Computed values

[HSEsol] Tl2Hg3Te4 (space group C2/c): calculated band gap = 1.1 eV [lab value: optical gap = 0.9 eV (at an unstated temperature)]